CePO4 (P21/c): theory against experiment

### Static dielectric constant
| source | value | notes |
|---|---|---|
| r²SCAN+U and HSE06 | 12.2 | calculated |
| measured | 7.98 | monazite, natural mineral |

### Formation energy
| source | value | notes |
|---|---|---|
| vdW-DF3-opt2 | -3.088 eV/atom | calculated |
| PBE0 | -3.199 eV/atom | calculated |
| PBEsol | -2.97 eV/atom | calculated |
| revTPSS | -2.956 eV/atom | calculated |
| MS2 | -3.075 eV/atom | calculated |
| HSE06 | -3.18 eV/atom | calculated |
| BLYP | -2.996 eV/atom | calculated |
| PBE | -2.915 eV/atom | calculated |
| LDA | -3.227 eV/atom | calculated |
| HSEsol | -3.269 eV/atom | calculated |
| r²SCAN | -3.246 eV/atom | calculated |
| revPBE+D3 | -2.866 eV/atom | calculated |
| r²SCANh | -3.334 eV/atom | calculated |
| HSE06+D3 | -3.251 eV/atom | calculated |
| measured | -464.6 kcal/mol, or -3.358 eV/atom | formation enthalpy, monazite |

### Highest zone-center phonon (calculated without LO-TO splitting)
| source | value | notes |
|---|---|---|
| r²SCAN+U | 1087 cm⁻¹ | calculated |
| measured | 1091 cm⁻¹ | monoclinic (monazite type), powder, infrared spectroscopy |

### Young's modulus
| source | value | notes |
|---|---|---|
| HSE06+D3 | 153 GPa | calculated |
| r²SCAN+rVV10 | 149 GPa | calculated |
| r²SCAN+U | 144 GPa | calculated |
| PBEsol | 139 GPa | calculated |
| LDA | 148 GPa | calculated |
| r²SCAN0 | 152 GPa | calculated |
| HSE06 | 139 GPa | calculated |
| revPBE+D3 | 133 GPa | calculated |
| B3LYP | 133 GPa | calculated |
| PBE | 124 GPa | calculated |
| HSEsol | 152 GPa | calculated |
| RPBE | 102 GPa | calculated |
| PBE0 | 141 GPa | calculated |
| PBE+D3 | 135 GPa | calculated |
| measured | 150 GPa | polycrystal |

### Density
| source | value | notes |
|---|---|---|
| r²SCAN+U | 5.16 g/cm³ | calculated |
| measured | 5.23 g/cm³ | monazite, X-ray cell |
| measured | 5.31 g/cm³ | monazite, natural mineral, mixed rare earths |
| measured | 5.22 g/cm³ | 298 K |
| measured | 5.2 g/cm³ | monazite |

### Volume
| source | value | notes |
|---|---|---|
| SCAN | 12.5 Å³/atom | calculated |
| LDA | 11.93 Å³/atom | calculated |
| r²SCAN+U, at 300 K with vibrations | 12.75 Å³/atom | calculated |
| HSE06 | 12.62 Å³/atom | calculated |
| AM05 | 12.46 Å³/atom | calculated |
| optB86b-vdW | 12.55 Å³/atom | calculated |
| PBE0 | 12.61 Å³/atom | calculated |
| LAK | 12.84 Å³/atom | calculated |
| r²SCAN0 | 12.44 Å³/atom | calculated |
| PBEsol | 12.37 Å³/atom | calculated |
| HSEsol | 12.26 Å³/atom | calculated |
| rev-vdW-DF2 | 12.58 Å³/atom | calculated |
| PBE | 12.92 Å³/atom | calculated |
| r²SCAN | 12.59 Å³/atom | calculated |
| measured | 12.45 Å³/atom | diffraction |
| measured | 12.48 Å³/atom | diffraction |